Simulation summary

Sc3N2 in R-3m by r²SCAN => intensity reflection coefficient at 450 nm 20 %, intensity reflection coefficient at 550 nm 31 %, intensity reflection coefficient at 633 nm 39 %, intensity reflection coefficient at 650 nm 40 %
Y5RuRh2 in Pbam, #55, 99Ru Mössbauer effect by r²SCAN => Ru isomer shift δ (vs. Ru metal) 0.37 mm/s, Ru Mössbauer quadrupole coupling constant e²qQ -0.79 mm/s, Vzz at the Ru nucleus -10.1 ×10²¹ V/m², η of the EFG at Ru 0.37
γII-dilithium manganese silicate by r²SCAN+U => electron effective mass along b 0.50 m₀, me* along c 0.51 m₀, effective electron mass in the a direction 0.53 m₀
A15 Ti3Ir by r²SCANh => V/N 15.6 Å^3/atom; vs measured: volume = 15.64 Å³/atom (diffraction)
Sb(0001) coating on NaF(110) by r²SCAN+rVV10 => interfacial distance 3.00 Å
cubic ZrRu(110)/cubic GeTe(100) by r²SCAN+rVV10 (remark: this method failed a lab check: work of separation) => work of separation W_sep 2.54 J/m²
Ba3O2Br in P2_1/m, #11, (20-1) surface by r²SCAN (remark: perhaps lowered by a distortion) => surface energy per unit area 0.34 J/m²
Zn2PdO4 in P4_122, #91, temp. 600 K by r²SCAN => median mean free path Λ of thermal energy carriers 110 nm, median phonon group velocity (heat-carrying modes) 3.1 km/s, median lifetime of heat-carrying phonons 27 ps
HfCo5 in F-43m, #216 by r²SCAN => V/N 12.4 Å^3/atom
Bi2OSe2 in P4/nmm, #129 by HSE06 with spin–orbit coupling => intrinsic σ/τ along the a axis at 300 K 0.0015 ×10¹⁸ per Ω m s, intrinsic σ/τ along the a axis at 600 K 0.29 ×10¹⁸ per Ω m s, intrinsic σ/τ along the a axis at 900 K 1.9 ×10¹⁸ per Ω m s
Pd2AuGa in Fmmm, #69 by r²SCAN => number of electrons in occupied 4p states per Ga atom 2.0, occupied Ga 4p band center relative to the Fermi level -4.37 eV
SrZn(SO4)2 in R-3, #148 by r²SCAN => bulk modulus divided by modulus of rigidity 1.77, speed of longitudinal sound waves 5.40 km/s, shear-wave speed cs 3.07 km/s, Debye sound velocity vD 3.41 km/s, characteristic Debye temperature Θ 447 K, minimum lattice thermal conductivity 1.2 W m-1 K-1
Ba2HfTiO6 in Fm-3m, #225 by r²SCAN shifted to the HSE06 gap => optical absorption edge at 10 μm⁻¹ (direct transitions only) 4.53 eV, absorption coefficient at 589 nm from direct transitions 0.00 per μm, ideal solar conversion efficiency of a 0.5 micron thick PV cell without phonon-assisted absorption 0.0 %
AuZn in P2_1/m, #11 by PET-MAD-S 1.6 (machine-learned potential) => bulk modulus B0 107 GPa; vs measured: AuZn (Pm-3m): bulk modulus = 131.5 GPa (single crystal, from measured elastic constants)
Ba2TbNbO6 in I4/m, #87 by DFT-LDA (remark: of the electrons alone, at long wavelengths) => refractive index n 2.22, optical birefringence 0.0248
NbMnSe5 in P21/m by PBEsol+DMFT (remark: not the ground state) => highest long-lived on-site d-electron moment in the paramagnetic (PM) phase 3.541 Bohr magnetons, maximum short-time (τ = 0) d-shell moment 3.713 Bohr magnetons